As measured, NaBF4 (Cmcm) has a heat capacity of 120.3 J/(mol K) (298.15 K, evaluated compilation). a learned potential, harmonic, at constant volume, on a structure that the potential relaxed and DFT didn't gives NaBF4 (Pmn21) a constant-volume heat capacity CV at 298 K (MLIP, harmonic approximation) of 105.6 J/(mol K). a learned potential, harmonic, at constant volume, on a structure that the potential relaxed and DFT didn't predicts that HfH2Br2 (P-4m2) (element: H) has a constant-volume heat capacity CV at 298 K (MLIP, harmonic approximation) of 85.5 J/(mol K). a learned potential, harmonic, at constant volume, on a structure that the potential relaxed and DFT didn't predicts that the rhenium tin arsenide Re3SnAs6 (Fmm2) (element: Sn) has a constant-volume heat capacity CV at 298 K (MLIP, harmonic approximation) of 231 J/(mol K). a learned potential, harmonic, at constant volume, on a structure that the potential relaxed and DFT didn't predicts that the lanthanum nickel antimonide LaNi4Sb4 (Cmcm) (element: La) has a constant-volume heat capacity CV at 298 K (MLIP, harmonic approximation) of 215.1 J/(mol K). a learned potential, harmonic, at constant volume, on a structure that the potential relaxed and DFT didn't predicts that PbLaLuS4 (Pnma) (element: Pb) has a constant-volume heat capacity CV at 298 K (MLIP, harmonic approximation) of 163.8 J/(mol K). a learned potential, harmonic, at constant volume, on a structure that the potential relaxed and DFT didn't gives WCo5P3 (Amm2) a constant-volume heat capacity CV at 298 K (MLIP, harmonic approximation) of 196.2 J/(mol K). a learned potential, harmonic, at constant volume, on a structure that the potential relaxed and DFT didn't predicts that LiV2H6 (Immm) (element: H) has a constant-volume heat capacity CV at 298 K (MLIP, harmonic approximation) of 81.9 J/(mol K). a learned potential, harmonic, at constant volume, on a structure that the potential relaxed and DFT didn't gives hexagonal ZrRuAs a constant-volume heat capacity CV at 298 K (MLIP, harmonic approximation) of 69.9 J/(mol K).